Experiments find that TiH2 (δ hydride, face-centered cubic, Fm-3m, 12 atoms per cell, stoichiometry close to TiH2) has a cell volume of 87 Å³. Experiment gives NbCuO3 (C2/m, 40 atoms per cell, diffraction) a cell volume of 542 Å³. Experiment gives ThCu2P2 (P-3m1, 5 atoms per cell, X-ray diffraction) a cell volume of 91 Å³. Experiment gives KMnO4 (Pnma, Z = 4, diffraction) a cell volume of 389 Å³. Experiments find that Na2BeF4 (trigonal, P-3m1, 14 atoms per cell) has a cell volume of 173 Å³. Experiment gives KCdCu7Se2Cl9O8 (P63/mmc, Z = 2, diffraction) a cell volume of 1040 Å³. Experiment gives CeB2Rh3 (P6/mmm, Z = 1, diffraction) a cell volume of 80 Å³. Experiment gives ZnTe (F-43m, Z = 4, 300 K) a cell volume of 227 Å³. Experiment gives CsCd4As3 (P4/mmm, Z = 1, 200 K, diffraction) a cell volume of 218 Å³. Experiments find that P2Pb3O8 (C2/c, Z = 4, diffraction) has a cell volume of 783 Å³. Experiment gives Zn8P12N24S2 (cubic, I-43m, Z = 1) a cell volume of 557 Å³. Experiment gives Bi12GeO20 (I23, Z = 2, single crystal) a cell volume of 1040 Å³. Experiments find that SiO2 (low-cristobalite, P41212, Z = 4, X-ray diffraction) has a cell volume of 172 Å³. Experiments find that Lu3Fe5O12 (garnet, Ia-3d, 160 atoms per cell) has a cell volume of 1850 Å³. Experiments find that EuZn5 (P6/mmm, Z = 1, diffraction) has a cell volume of 110 Å³. Experiment gives LiPb (β, CsCl type, Pm-3m, Z = 1, high-temperature form) a cell volume of 44 Å³. Experiment gives SrErCuS3 (Cmcm, Z = 4, polycrystal, powder X-ray diffraction) a cell volume of 516 Å³. Experiment gives CoH2SO5 (C2/c, Z = 4, diffraction) a cell volume of 355 Å³. Experiment gives Zn3Sb4O6F6 (I-43m, 38 atoms per cell, 293 K, diffraction) a cell volume of 537 Å³. Experiment gives C18H18O6Zn (C2, Z = 2, 299 K, diffraction) a cell volume of 858 Å³. Experiments find that In2H16C6Se5N2 (C2/c, Z = 4, 293 K, diffraction) has a cell volume of 1630 Å³.